Computed values

Compound	Space group	System	Theory	Mean linear expansion coefficient α at room temperature [ppm/°C]	Average Grüneisen parameter at room temperature	Isobaric heat capacity at room temperature [J/(mol K)]	Standard entropy at 298.15 K [J/(mol K)]	observed
D022 VAl3	I4/mmm	-	PBEsol	10.01	1.539	87.64	83.28	-
Rh<sub>2</sub>AlSc	#123	-	PET-OMAD-S (machine-learned potential)	9.111	1.744	92.64	110.88	-
ZnBeSe<sub>2</sub>	#115	-	PET-OMAD-S (machine-learned potential)	7.239	0.802	88.04	115.20	-
CsCl-type AlCo	-	-	PBEsol	9.189	1.673	43.92	41.94	standard entropy 54.4 J/(mol K) (cubic, 298 K)
K<sub>3</sub>RbBr<sub>4</sub>	#221	-	PET-OMAD-S (machine-learned potential)	41.11	1.623	208.64	404.80	-
LiH	#225	at p = 20 GPa	LDA	8.061	0.837	19.562	10.910	LiH (Fm-3m) at ambient pressure: linear thermal expansion coefficient 42 10⁻⁶/K (298 K, X-ray lattice constant), heat capacity 27.9 J/(mol K) (298.15 K); LiH (cubic, Fm-3m) at ambient pressure: standard entropy 20 J/(mol K)
Sc<sub>2</sub>AsP	#123	-	PET-OMAD-S (machine-learned potential)	10.17	1.376	92.04	107.48	-
NaI	Fm-3m	-	PBEsol	41.79	1.737	52.16	97.70	linear thermal expansion coefficient 45 10⁻⁶/K (295 K, compiled room-temperature measurements), Grüneisen parameter 1.59 (298.15 K, thermodynamic), heat capacity 52.1 J/(mol K) (298.15 K, evaluated compilation), standard entropy 98.53 J/(mol K) (298 K)
rock-salt CaSe	Fm-3m	-	LDA	13.60	1.451	48.20	67.82	heat capacity 48.1 J/(mol K) (B1, 298.15 K), standard entropy 67 J/(mol K) (single crystal, 298 K)
Na<sub>2</sub>HF	#123	-	PBEsol	34.40	1.463	81.84	90.44	-
antifluorite Li<sub>2</sub>Se	-	-	PBEsol	23.28	1.204	66.75	75.00	heat capacity 71.47 J/(mol K) (298.15 K), standard entropy 71.2 J/(mol K) (298 K)
Ta<sub>3</sub>HfC<sub>4</sub>	#221	-	PET-OMAD-S (machine-learned potential)	5.552	1.766	148.80	171.04	-
B1 PbS	-	-	PBEsol	18.52	2.143	50.02	88.54	linear thermal expansion coefficient 20.3 10⁻⁶/K (cubic), Grüneisen parameter 2 (NaCl type), heat capacity 11.83 cal/(mol K) (298 K), standard entropy 91.3 J/(mol K) (cubic, 298 K)
zinc-blende InP	F-43m	-	PBEsol	4.467	0.605	45.32	64.54	linear thermal expansion coefficient 4.75 10⁻⁶/K (288 to 923 K), Grüneisen parameter 0.6 (high-temperature value, thermal expansion), heat capacity 45.4 J/(mol K) (298.15 K, evaluated compilation), standard entropy 14.28 cal/(mol K) (298 K)
Ti<sub>3</sub>ZrC<sub>4</sub>	#221	-	PET-OMAD-S (machine-learned potential)	5.196	1.262	146.72	118.40	-
AlB2-type YB<sub>2</sub>	-	-	PBEsol	5.873	1.198	54.69	45.69	linear thermal expansion coefficient 9.4 10⁻⁶/K (in the basal plane, 300 to 900 K)
rock-salt PbTe	Fm-3m	at 2 GPa	PET-OMAD-S (machine-learned potential)	10.05	1.209	49.82	106.88	PbTe (Fm-3m) at ambient pressure: linear thermal expansion coefficient 19.8 10⁻⁶/K (300 K), heat capacity 50.5 J/(mol K) (298 K); PbTe (altaite, Fm-3m) at ambient pressure: standard entropy 110 J/(mol K) (298.15 K); PbTe (rocksalt, Fm-3m) at ambient pressure: Grüneisen parameter 2.03 (X-ray diffraction)
InSb-I	-	-	PET-OMAD-S (machine-learned potential)	0.191	0.023	48.34	87.62	linear thermal expansion coefficient 5.37 10⁻⁶/K (295 K), Grüneisen parameter 0.5 (298 K), heat capacity 11.82 cal/(mol K) (298 K), standard entropy 20.95 cal/(mol K) (298 K)
CaF2-type NiSi<sub>2</sub>	-	-	PET-OMAD-S (machine-learned potential)	11.48	1.971	65.55	64.17	linear thermal expansion coefficient 12.06 10⁻⁶/K, standard entropy 65.3 J/(mol K) (298 K)
rock-salt RbF	-	-	LDA	25.01	1.502	49.28	75.82	linear thermal expansion coefficient 27.5 10⁻⁶/K (295 K), Grüneisen parameter 1.4 (298 K, thermodynamic Grüneisen parameter), heat capacity 50.5 J/(mol K) (B1, 298.15 K), standard entropy 72.8 J/(mol K) (298.15 K)
LiF	Fm-3m	-	PBEsol	31.19	1.676	42.16	34.90	linear thermal expansion coefficient 37 10⁻⁶/K (273 to 373 K), Grüneisen parameter 1.58 (NaCl structure, high-temperature limit), heat capacity 41.6 J/(mol K) (298 K), standard entropy 35.6 J/(mol K) (cubic, 298 K)
KI	#225	-	PBEsol	41.49	1.604	52.22	106.84	linear thermal expansion coefficient 39.4 10⁻⁶/K (NaCl structure, 300 K, X-ray), Grüneisen parameter 1.63 (298 K, thermal expansion), heat capacity 52.98 J/(mol K) (cubic), standard entropy 106.3 J/(mol K) (298.15 K)
body-centered cubic Ba	-	-	PBEsol	18.85	0.715	26.02	62.54	linear thermal expansion coefficient 19 10⁻⁶/K (bcc, 293 K), Grüneisen parameter 0.9 (298 K, approximate), heat capacity 28.2 J/(mol K) (298 K), standard entropy 62.5 J/(mol K) (298.15 K, evaluated compilation)
Na<sub>4</sub>Br<sub>3</sub>Cl	#221	-	PET-OMAD-S (machine-learned potential)	41.87	1.714	206.40	336.48	-